Computed values

crystal  space group  case  theory  remark  result  observed
Na4HgP2  R-3m  -  DD-RSH-CAM with spin-orbit coupling  -  theoretical DD-RSH-CAM minimum direct gap minus fundamental gap 0.22 eV  -
Al  -  -  SCAN  -  density of electronic states g(E) within roughly 0.4 eV on either side of the Fermi level 0.382 states/eV per atom  -
RbAu3S2  P-3m1  -  r²SCAN+rVV10  -  crystallographic density Dx 7.76 g cm⁻³; crystal binding energy relative to isolated atoms 3.54 eV atom⁻¹  -
La2RhI2  P-3m1  -  vdW-DF-cx  -  atomic volume 34 Å3/atom  -
AgBiPo2  Pnma  -  r²SCAN+rVV10  -  formation energy from the elements 0.0 eV atom⁻¹  -
antifluorite K2O  Fm-3m  -  PBE  -  atomic volume 23 Å3/atom  volume 22.22 Å³/atom (diffraction)
NiAs-type CoSb  P63/mmc  -  r²SCAN  -  crystallographic density Dx 9.08 g cm⁻³  density 8.8 g/cm³ (hexagonal, 298 K)
NaHg2  P6/mmm  -  r²SCAN, for the best-conducting or the mean polarisation  -  lowest plasmon resonance energy (max-conductivity or avg. polarization) 2.49 eV  -
Sc3As2  P4/mbm  -  r²SCAN  the magnetic order is undecided  maximum atomic magnetic moment μ_max 0.19 Bohr magnetons; magnetization 0.10 T; unsigned degree of spin polarisation at EF 58 %; FM stabilisation energy against the most favourable competing order 1 meV per magnetic atom  -
ordered Cs0.5Rb0.5FeO2  P2_1  -  r²SCAN+U  -  crystallographic density Dx 4.60 g cm⁻³; ΔE vs. competing phases -2 meV per atom  -
NaCrBr3  P2_1/c  -  r²SCAN+rVV10  -  total magnetic moment per atom 0.8 μB per atom  -
α-GeTe  R3m  +1% (0001) biaxial strain  GLLB-SC  -  electron effective mass m* 0.28 m₀  -
LaIr3Si2  P6/mmm  -  r²SCAN  -  formation energy from the elements -1.0 eV atom⁻¹  -
zinc-blende ZnS  F-43m  uniaxial strain ε = -3% along [001]  LDA  -  harmonic mean of the directional hole effective masses 0.368 m₀; strain energy 3.338 meV per atom; uniaxial normal stress (compression negative) -1.765 GPa  unstrained ZnS (zincblende, F-43m): hole mass 0.59 m_e (300 K)
Tl5Te3  I4/mcm  -  r²SCAN+rVV10  -  formation energy from the elements -0.3 eV atom⁻¹  formation enthalpy -0.224 eV/atom (experimental value quoted from earlier work)
Cs3SbS2F4  P1  -  r²SCAN+rVV10  -  crystallographic density Dx 4.13 g cm⁻³; crystal binding energy relative to isolated atoms 3.67 eV atom⁻¹  -
GaAl2P3  P3m1  -2.4% (0001) biaxial strain  r²SCAN  -  theoretical band gap 1.6 eV  -
NaLa3S4  Pm-3m  -  r²SCAN+rVV10  -  total magnetic moment per atom 0.0 μB per atom  -
LiYAu2  Fm-3m  -  r²SCAN  -  atomic volume 20 Å3/atom  -
Ho6Ir2Au  P-6  -  r²SCAN  -  formation energy from the elements -0.8 eV atom⁻¹  -
TiNbCN  P4/mmm  -  PBE  -  density of electronic states g(E) within roughly 0.2 eV on either side of the Fermi level 0.395 states/eV per atom; mean Fermi speed 6.990 10⁵ m/s  -
TaWAl6  Cmmm  -  PW91  -  atomic volume 16 Å3/atom  -
Ir5Pt4Pb  P4/mmm  -  PBE  -  crystallographic density Dx 20.42 g cm⁻³; ΔE vs. competing phases 71 meV per atom; crystal binding energy relative to isolated atoms 6.15 eV atom⁻¹; N(EF) 0.82 per eV per atom  -
TiCu  P3m1  -  PET-OMAD-S (machine-learned potential)  -  atomic volume 14 Å3/atom  TiCu (P4/mmm): volume 14.08 Å³/atom (diffraction)
MoVC2  R-3m  -  PBEsol  -  c13 233.8 GPa; c33 555.3 GPa; c44 239.5 GPa; free-carrier plasma energy averaged over all directions 6.784 eV; intraband plasma energy for polarisation parallel to the basal plane 6.804 eV; ωp ∥ c 6.743 eV  -
InAl2PAs2  I-4m2  -  PBEsol  doubtful  average electronic part of the relative permittivity 10.49; static refractive index n(0) averaged over directions 3.238  -
TiIF3  Cmcm  -  r²SCAN+D4  -  crystallographic density Dx 3.50 g cm⁻³; ΔE vs. competing phases 55 meV per atom  -
Cr2ThSi2O8  P422  -  r²SCAN+U  -  crystallographic density Dx 5.97 g cm⁻³; ΔE vs. competing phases 195 meV per atom  -
KCdAs  P4/nmm  -  HSE06  -  theoretical band gap 0.8 eV  -
WS2, doped with 10^20.56 cm⁻³ Nb, grown at 900 °C with anion share 1 and 10^−4 bar of hydrogen, annealed at 550 °C  -  -  VASP (PBEsol)  hydrogen from H2 or its compound with the anion, whichever gives it the lower chemical potential; in holes, at the solubility limit  log10 of the doping limit in cm⁻³ 20.74  -
Sr3CdO4  Pm-3m  -  PBEsol  -  VRH shear modulus G 59.28 GPa; polycrystalline Young's modulus (Hill) 148.6 GPa; highest Γ-point phonon frequency of the simulation cell 330.1 cm^-1; isotropic Poisson ratio (VRH) 0.254; vL (polycrystal) 5.604 km s⁻¹; transverse sound velocity vt of the polycrystalline aggregate 3.220 km s⁻¹  -
LiGeBr3  R-3  -  r²SCAN+rVV10  -  lowest zone-center optical phonon frequency 50 cm^-1; max. Gamma-point phonon frequency (incl. LO/TO splitting) 290 cm^-1; average frequency of the IR-active modes 115 cm^-1  -